Computed values

CrRh3O6 [P21/c] | r²SCAN+U | volume: 10 Å³ per atom
K2TeBr4I2 [I4/m], -3% biaxial strain in the (001) plane | PET-MAD-S 1.6 (machine-learned potential) | volume: 36 Å³ per atom
EuZnOSe [P63mc, hexagonal] | r2SCAN | volume: 20 Å³ per atom
cesium iron selenide Cs2FeSe2 [Ibam, orthorhombic] | r2SCAN | volume: 36 Å³ per atom
CdAsBr [P21/m, monoclinic] | r²SCAN+rVV10 | volume: 29 Å³ per atom
ordered Mg0.75Zn0.25O [Cmmm, orthorhombic], 6 GPa | r2SCAN | volume: 9 Å³ per atom
Fe2WCSn [P4/mmm] | r²SCAN+rVV10 | volume: 13 Å³ per atom
Li2BeSnTe4 [I-4] | r2SCAN | volume: 30 Å³ per atom
Ca3YSn12 intermetallic [P4/mmm, tetragonal] | r2SCAN | volume: 26 Å³ per atom
silver nickel oxide AgNi2O4 [R-3m, rhombohedral] | r²SCAN+U | volume: 11 Å³ per atom
TiFe [Pm-3m] | r2SCAN | volume: 13 Å³ per atom [lab value: volume 13.18 Å³/atom (diffraction)]
La5Au intermetallic [P4/mmm, tetragonal] | SevenNet-0 (machine-learned potential) | volume: 34 Å³ per atom
MnAl2 intermetallic [I4/mmm, tetragonal], spin-restricted | r2SCAN | volume: 13 Å³ per atom
SnP4O11 [P21/c, monoclinic] | r2SCAN | volume: 15 Å³ per atom
Rb2Tl2PoO6 [C2/m, monoclinic] | r2SCAN | volume: 19 Å³ per atom
BaAg2Sn2 [I4/mmm], -0.75% biaxial strain in the (100) plane | HSE06 | volume: 27 Å³ per atom [lab value: unstrained BaAg2Sn2 (I4/mmm): volume 26.26 Å³/atom (diffraction)]
copper titanium telluride Cu4TiTe4 [I-42m, tetragonal] | r2SCAN | volume: 24 Å³ per atom
lead tin zinc telluride PbSn2ZnTe4 [P2/m, monoclinic] | PET-OMat-S (machine-learned potential) | volume: 31 Å³ per atom
BaAuIn3 intermetallic [I4mm, tetragonal], (110) in-plane biaxial strain of -2% | r2SCAN | volume: 27 Å³ per atom
barium neptunium sulfide Ba2NpS6 [P42/nmc, tetragonal] | r²SCAN+rVV10 | volume: 26 Å³ per atom
Zr5Fe4Au intermetallic [P4/mmm, tetragonal] | r2SCAN | volume: 17 Å³ per atom
scandium bismuth sulfide ScBiS2 [C2/c, monoclinic] | SevenNet-0 (machine-learned potential) | volume: 24 Å³ per atom
Na3(NH)(NH2) [Pm] | r2SCAN | volume: 12 Å³ per atom
LiO [P42/mnm], at 10 GPa | LDA | volume: 8 Å³ per atom [lab value: LiO (P63/mmc) at ambient pressure: volume 8.47 Å³/atom (diffraction)]
MgZrIrRh [P-42m] | r2SCAN | volume: 16 Å³ per atom
barium bismuth selenide Ba3Bi2Se6 [C2/m, monoclinic] | r²SCAN+rVV10 | volume: 33 Å³ per atom
CsPtO6I [P312, trigonal] | MACE-MPA-0 (machine-learned potential) | volume: 19 Å³ per atom
CaTeO3 [P21, monoclinic] | r2SCAN | volume: 17 Å³ per atom [lab value: volume 17.48 Å³/atom (diffraction)]
iron germanide Fe9Ge [C2, monoclinic] | r2SCAN | volume: 12 Å³ per atom
Sc2Mg3Ag3 intermetallic [R3m, rhombohedral] | r2SCAN | volume: 20 Å³ per atom
barium indium phosphide Ba7In2P [C2/c, monoclinic] | r2SCAN | volume: 44 Å³ per atom
scandium aluminum nitride ScAl2N3 [P-6m2, hexagonal], under uniaxial strain of +1.5% in the [1-100] direction | r2SCAN | volume: 11 Å³ per atom